Task: estimate the r²SCAN result for Ba₂MgAg₆Zn in C2/m.
Answer: ρλ along the worst axis 23.5 ×10⁻¹⁶ Ω m²

Task: estimate the r²SCAN result for AcZrSbO₆ in P3̄1c.
Answer: magnitude of the O quadrupole coupling constant 4.27 MHz and highest O NQR frequency 1.27 MHz

Task: estimate the r²SCAN result for edgarbaileyite (Hg₆Si₂O₇) (at a temperature of 300 K).
Answer: heat-carrier mean free path (median) 13 nm, median v_g of heat-carrying phonons 1.5 km/s and median phonon scattering time for heat-carrying modes 9.0 ps

Task: estimate the r²SCAN result for SrYNi₂Si₄ in Amm2.
Answer: ρλ along the worst axis 27.1 ×10⁻¹⁶ Ω m²

Q: What does r2SCAN+rVV10 give for a Mo(111)/WSe₂(0001) stack?
A: The minimum distance across the interface d_min is 2.56 Å and the interfacial dipole is -0.22 eV.

Task: estimate the PET-MAD-S 1.6 (machine-learned potential) result for Ag₃PS₄ in Pmn2₁ (under biaxial strain of -1% in the (100) plane).
Answer: cell volume per atom 21.1 Å^3/atom
In the lab, unstrained Ag3PS4 (Pmn21) shows a volume of 21.32 Å³/atom (diffraction).

Task: estimate the r2SCAN+rVV10 result for TaNb3V2Se16S2 in Pm.
Answer: theoretical energy gap 0.00 eV

Q: What does r2SCAN+U give for MgV8(PO4)12 in P1?
A: The V_zz(Mg) is -1.79 ×10²¹ V/m², the η_Q(Mg) is 0.56, the magnitude of the Mg quadrupole coupling constant is 8.59 MHz and the highest Mg NQR frequency is 2.45 MHz.

Q: What does PBEsol give for Ga₂NP in P4̄m2?
A: The lowest optical phonon frequency at Γ (imaginary shown as negative) is 84.17 1/cm.

Task: estimate the MACE-MPA-0 (machine-learned potential) result for Ba₃IrO₆ in C2/m (under biaxial strain of +2.4% in the (010) plane).
Answer: cell volume per atom 18.0 Å^3/atom

Task: estimate the PET-OMat-S (machine-learned potential) result for Zr₄Fe₂Pd₂Bi₃Sb in C2 (remark: without LO-TO splitting).
Answer: highest Γ-point phonon frequency 229 1/cm

Q: What does HSE06 give for Na₂LiTlCl₆ in R3?
A: The theoretical energy gap is 3.83 eV.

Q: What does SG4 give for Y₄SeTe₅ in C2/m?
A: The density of states N(E) averaged over approximately E_F ± 0.2 eV is 0.160 states/eV per atom.

Q: What does r2SCAN+rVV10 give for CuTeSe in P2₁3?
A: The shear modulus of elasticity is 26 GPa and the Young's modulus (Y) is 70 GPa.

Q: What does HSE06 give for AgCuHgGeS4 in I-4 (-2% uniaxial strain along [100])?
A: The theoretical smallest valence-to-conduction band gap at the same k-point is 1.151 eV, the strain energy is 1.151 meV atom⁻¹ and the uniaxial stress (+ tensile, − compressive) is -0.808 GPa.

Q: What does r2SCAN+rVV10 give for a Ti₅Si₄(100)/NaTmS₂(0001) stack?
A: The minimum distance across the interface d_min is 2.62 Å and the interfacial dipole is 2.79 eV.

Task: estimate the r²SCAN result for ZrRhPdAu in Pmmm.
Answer: elastic stiffness constant C11 287 GPa, elastic stiffness constant C12 165 GPa, elastic stiffness constant C13 150 GPa, elastic stiffness constant C22 289 GPa, elastic stiffness constant C23 146 GPa and elastic stiffness constant C33 279 GPa

Task: estimate the r²SCAN result for the Ag₂Al₂TeS₃ (2 0 1̄) surface in C2 (outermost layer S, subsurface Al, from the bulk band edges).
Answer: E_vac − E_VBM 6.13 eV

Q: What does r2SCAN+rVV10 with HSE06 band edges give for a film of InGaP₂(112) [zincblende (110)] on hexagonal GaN(112̄0)?
A: The valence band lineup (InGaP₂ measured from GaN) is 1.35 eV and the conduction band lineup (InGaP₂ measured from GaN) is -0.07 eV.

Task: estimate the r²SCAN result for HfZr2N4 in Cmcm.
Answer: V_zz(Hf) 39.7 ×10²¹ V/m², η_Q(Hf) 0.78, magnitude of the Hf quadrupole coupling constant 3232 MHz, highest Hf NQR frequency 648 MHz, V_zz(Zr) 3.49 ×10²¹ V/m² and η_Q(Zr) 0.25

Q: What does r²SCAN give for amorphous Hf42Y26Zr19Sc13 oxide (remark: a learned potential made the glass)?
A: The total dielectric constant (electronic + ionic) is 21.474.

Q: What does HSE06 give for Sr₃PdAs₂ in Pnma?
A: The theoretical min. direct gap is 0.59 eV.

Q: What does r2SCAN+rVV10 give for C₉H₁₄GdN₃O₁₀ in P1̄?
A: The mean Bader effective charge Q_B of N is -1.32 e, the mean Bader effective charge Q_B of H is 0.32 e, the mean Bader effective charge Q_B of Gd is 2.28 e, the mean Bader effective charge Q_B of C is 1.10 e and the mean Bader effective charge Q_B of O is -1.27 e.

Q: What does r2SCAN+rVV10 give for Pm-3n V3Sb(111) on P-3m1 ZrTe2(0001)?
A: The work of separation W_sep is 1.97 J m⁻², the minimum distance across the interface d_min is 2.64 Å and the V_CPD is -1.09 eV.